DFT results

HSE06+D3(BJ) predicts that a Hf-for-Mo substitution in 2H-MoSe₂ (substitution level 1/8) has a theoretical largest gap near EF of 0.809 eV and a theoretical energy separation between the highest filled and lowest empty states of 0.000 eV. Experimentally, undoped MoSe2 (P63/mmc) has a band gap of 1.09 eV.

WC gives V substituting for Mo (site 2 of 2) in β-MgMoO4 (C2/m) (1 in 4) a theoretical largest gap near EF of 3.243 eV and a theoretical energy separation between the highest filled and lowest empty states of 0.118 eV. In experiments on undoped MgMoO4 (C2/m), the band gap is 4.97 eV (single crystal, optical absorption edge).